Computed values

elpasolite Cs2KScCl6 (#225) was studied in GW (G0W0@r2SCAN), where its theoretical band gap Eg equals 7.70 eV.
Within r2SCAN, monoclinic Hf2Co2Ni5 (#12) is found to have a stiffness coefficient c11 of 340 GPa, a stiffness coefficient c12 of 155 GPa, a stiffness coefficient c13 of 111 GPa, a stiffness coefficient c22 of 323 GPa, a stiffness coefficient c23 of 122 GPa and a stiffness coefficient c33 of 341 GPa.
Within r2SCAN, orthorhombic CaZnSi2 (#63) is found to have a mean interband ε″ (800–2500 nm) of 22.
Within r2SCAN+rVV10, rhombohedral HgInAsSe (#160) (300 K) is found to have a heat-carrier mean free path (median) of 11 nm, a median speed of heat-carrying phonons of 1.5 km/s and a median relaxation time τ of the heat carriers of 7.1 ps.
Within r2SCAN+rVV10, a film of BaHBr (001) on ε-GaSe (0001) is found to have an interfacial work of separation of 0.20 J m⁻², a smallest cross-interface atomic separation of 3.62 Å and an interface dipole Δ of 0.36 eV.
Within r2SCAN, tetragonal Pd3Zn (#123) is found to have a volumetric mass density of 11.06 g cm⁻³, an energy relative to the most stable decomposition products of 15 meV/atom, a cohesive energy (E_coh) of 3.79 eV/atom and an electronic density of states at the Fermi level N(EF) of 0.46 per eV per atom.
tetragonal VO2 (#87) (temperature: 300) was studied in Boltzmann equation in the hybrid HSE06 (remark: without scattering by spins), where its average κL at 300 K (HSE06, BTE) equals 11.99 W m-1 K-1, its smallest principal value of the lattice thermal conductivity tensor at 300 K (HSE06) equals 8.72 W m-1 K-1 and its lattice thermal conductivity anisotropy κ_max/κ_min at 300 K (HSE06) equals 2.1. In the lab, VO2 (P21/c) shows a thermal conductivity of 3.5 W/(m K) (polycrystal, 99% dense, 295 K, laser flash).
A (11-22)-oriented surface of hexagonal UB2 (#191) was studied in r2SCAN, where its surface energy γ equals 2.66 J m⁻².
A (010)-oriented surface of orthorhombic Sr2Pd2Ge (#43) (terminated by Ge over Sr) was studied in r2SCAN, where its vacuum work function equals 3.09 eV.
cubic Ag2MnI6 (#225) was studied in HSEsol, where its magnetic moment equals 0.34 μB per atom.
The (100) surface of YCo2P2 (P4/nmm) (3.9 Å film) was studied in r2SCAN (remark: doubtful), where its magnetic moment equals 0.27 μB per atom.
tetragonal ordered RuGe0.2Si0.8 (#123) was studied in r2SCAN, where its Ru 4d partial density of states at the Fermi level per eV per Ru atom equals 0.13, its Ge 4s partial density of states at the Fermi level per eV per Ge atom equals 0.061, its Ge 4p partial density of states at the Fermi level per eV per Ge atom equals 0.090 and its Si 3p partial density of states at the Fermi level per eV per Si atom equals 0.060.